First-principles data

[GGA-PBEsol] diamond (C): volume = 6 Å^3/atom [experiment: volume 5.67 Å³/atom (diffraction)]